Calculated properties

r2SCAN run on pyrochlore V2Lu2O7, at 2 GPa finished: total magnetic moment per atom = 0.18 Bohr magnetons per atom; vs experimental value: V2Lu2O7 (pyrochlore, Fd-3m) at ambient pressure: saturation moment per atom 0.169 μB (4.2 K)
HSE06 run on C8H4N4O2Pb (C2221, orthorhombic), (111) surface, terminated by H over 2 N, from the bulk band edges finished: surface ionization potential = 7.14 eV
PBEsol run on PbSiC (Cm, monoclinic) finished: min. optical phonon freq. at Γ (imag. as negative) = -32.63 cm^-1
r2SCAN run on perovskite RhTbO3 finished: ΔH_f = -2.46 eV atom⁻¹
r2SCAN run on Hg2Cd2SeTe3 (Amm2, orthorhombic) finished: cell parameter a = 4.579 Å, unit cell dimension b = 9.148 Å, c lattice constant = 12.90 Å
HISS+SOC run on Al3In3As4Sb2 (Cm, monoclinic) finished: average volume per atom = 27.2 Å³ per atom
r²SCAN + SOC run on AlIn7As8 (F-43m, cubic) (remark: The undoped crystal's own electrons and holes change the coefficient by 10 μV/K or more up to 10¹⁸ per cm³ at 600 K and up to 10¹⁹ at 900 K, and the second set's often at heavier doping and lower temperature too. Those values, of which some even have their sign reversed, hang on the gap, and on giving electrons and holes the same relaxation time. r2SCAN usually makes a gap too narrow. HSE06 gives these bands a gap of 0.63 eV) finished: thermopower S (undoped, T = 300 K) = -445 uV/K, thermopower S (undoped, T = 600 K) = -214 uV/K, thermopower S (undoped, T = 900 K) = -143 uV/K
r²SCAN+rVV10 run on ZnS2O6·6H2O (P-1, triclinic) finished: number of electrons in occupied 2p states per O atom = 5.0, VBM-referenced center of mass of the occupied O 2p partial DOS = -3.17 eV
r2SCAN run on YSe2 (P21/c) finished: hole effective mass along [001] = 0.077 m_0, hole effective mass along b = 0.19 m_0, m_h* along a = 5.1 m_0
r²SCAN+rVV10 with HSE06 band edges run on ScNiBi(110) [F-43m]/HfPdSn(110) [F-43m] junction finished: valence band step from the substrate to the film = 0.293 eV, conduction band step from the substrate to the film = -0.0834 eV
r2SCAN run on CoMn2Y (P2/c, monoclinic) finished: total magnetic moment per atom = 0.00 Bohr magnetons per atom
HSE06 run on chalcopyrite BeSiAs2 (I-42d, tetragonal), interstitial Si finished: E(2+/0) - E_VBM = 0.87 eV, E_CBM - E(2+/0) = 0.79 eV, E(0/−) - E_VBM = 1.62 eV, E_CBM - E(0/−) = 0.04 eV
r2SCAN run on SrAuIn (Pnma) finished: DOS at E_F with SOC = 0.40 per eV per atom
r2SCAN run on Ir3Co3Nb2 (P-6m2, hexagonal) finished: Co-site μ_spin magnitude (incl. SOC) = 1.57 μB
r²SCAN+rVV10 with HSE06 band edges run on TaCuRb2Se4 (Fddd, orthorhombic), Se vacancy, growth conditions most conducive to defect formation (remark: further charges may be stable) finished: defect formation energy E^f for a mid-gap Fermi level = 2.47 eV
MACE-MPA-0 (machine-learned potential) run on Ga2PtMn (P4/mmm, tetragonal) (remark: not the ground state) finished: G_H = 46.83 GPa, Hill Young's modulus E_H = 127.1 GPa, elastic constant C11 = 247.9 GPa, elastic constant C12 = 69.91 GPa, elastic constant C13 = 124.8 GPa, elastic constant C33 = 196.3 GPa
r²SCAN+rVV10 run on dolomite CaMgC2O6 (R-3, rhombohedral) finished: average volume per atom = 10.5 Å³ per atom; vs experimental value: volume 10.69 Å³/atom (diffraction)
r2SCAN run on Ni2GdCaP2 (P63/mmc, hexagonal) finished: shortest Ni–P distance = 2.23 Å, shortest Gd–Ni distance = 2.96 Å, shortest Ca–P distance = 3.03 Å
HSE06 run on Ag2HgI4 (P-42m), Sr on Ag's site (remark: further charges may be stable) finished: E(+/−) - E_VBM = 1.51 eV, E_CBM - E(+/−) = 0.52 eV
PBEsol run on tetragonal Nb5Ge3 finished: ρ_calc = 8.68 g/cm3, decomposition energy ΔE_d (compound minus competing phases) = -33 meV per atom, D(E_F) = 0.47 per eV per atom; vs experimental value: density 8.55 g/cm³ (W5Si3 type, X-ray density)
r²SCAN+U run on CrInCu2O4 (P-3m1, trigonal) finished: local magnetic moment on Cr = 2.55 μB
r2SCAN run on W2C (Pbcn), (001) surface, ending in half a plane of W over W finished: work function φ = 4.55 eV; vs experimental value: W2C (phase not stated): work function 4.58 eV (thermionic emission)
r2SCAN run on CdNa2S2 (Ibam, orthorhombic) finished: r2SCAN-calculated ε_inf = 4.14
r2SCAN run on Mg2SiO4 (Cmc21, orthorhombic) finished: most intense Raman peak = 728 cm^-1, percentage of the total Raman spectral area in the strongest line = 24, Raman efficiency (strongest line) = 6.5 ×10⁻⁹ per cm per sr, total Raman efficiency S_tot = 27 ×10⁻⁹ per cm per sr, isotropic average of the electronic dielectric tensor = 3.08
r²SCAN+rVV10 run on Ag2MgSnSeS3 (Cm) finished: ρ_calc = 4.56 g/cm3, decomposition energy ΔE_d (compound minus competing phases) = 61 meV per atom, E_coh = 3.56 eV atom⁻¹
r²SCAN+rVV10 run on GeSb4Se4 (P-3m1, trigonal) finished: total magnetic moment per atom = 0.00 Bohr magnetons per atom
r²SCAN+U run on MnFe2(PO4)3 (C2/c) finished: average volume per atom = 11.9 Å³ per atom
PBEsol run on Hg2Yb (P6/mmm, hexagonal) finished: ρ_calc = 13.58 g/cm3, D(E_F) = 0.75 per eV per atom
r²SCAN+rVV10 with HSE06 band edges run on YF3(010) [Pnma]/Cu3VS4(110) [P-43m] junction finished: valence band step from the substrate to the film = -5.92 eV, conduction band step from the substrate to the film = 2.39 eV
r2SCAN run on Ta2Sm2O7Cl2 (C2/m, monoclinic) (remark: 4f levels left out) finished: energy above the hull (EAH) = 0.0 meV per atom, ρ_calc = 7.48 g/cm3, E_form (SOC) = -3.278 eV atom⁻¹
HISS+SOC run on TaRh2Al5 (I4/mmm), at 6 GPa finished: average volume per atom = 14.0 Å³ per atom
r²SCAN+U run on A-site-ordered perovskite Mn4Cu3LaO12 finished: interband imaginary permittivity ε″ at 0.5 eV = 4.8, interband imaginary permittivity ε″ at 0.75 eV = 2.0, interband imaginary permittivity ε″ at 1 eV = 1.5, interband imaginary permittivity ε″ at 1.25 eV = 1.5, interband imaginary permittivity ε″ at 1.5 eV = 4.7, interband imaginary permittivity ε″ at 2 eV = 2.7